Reported measurements

composition	volume of the unit cell (lab-measured)
K2SrVB5O12 (P21, Z = 2, 296 K, diffraction)	545 Å³, or 12.98 Å³ per atom
TbZnB5O10 (P21/c, 68 atoms per cell, diffraction)	611.9 Å³, or 9.00 Å³ per atom